Computed values

Within r2SCAN+U, KNiF4 (Cmcm) is found to have an E_form of -2.31 eV/atom.

tetragonal Sm2InGe2 (P4/mbm, No. 127) was studied in PBEsol, harmonic, where its maximum phonon frequency (PBEsol) equals 224 cm^-1, its most negative phonon frequency (PBEsol, 0 if no imaginary modes) equals 0 cm^-1, its lowest Γ-point optical phonon frequency (PBEsol, negative if imaginary) equals 68 cm^-1, its normalized first moment of the Ge partial phonon DOS (PBEsol) equals 150 cm^-1, its 1D u_rms (Ge, 298 K, PBEsol) equals 0.091 Å and its 1D u_rms (Ge, 0 K, PBEsol) equals 0.0424 Å.

Within HSE06@PBE, trigonal GaBPSb (P3m1, No. 156) is found to have a computed bandgap of 1.25 eV.

hexagonal close-packed yttrium (at a pressure of 2 GPa) was studied in MEAM (force field), where its cell volume per atom equals 31.8 Å³/atom. In the lab, Y (P63/mmc) at ambient pressure shows a volume of 33.18 Å³/atom (diffraction).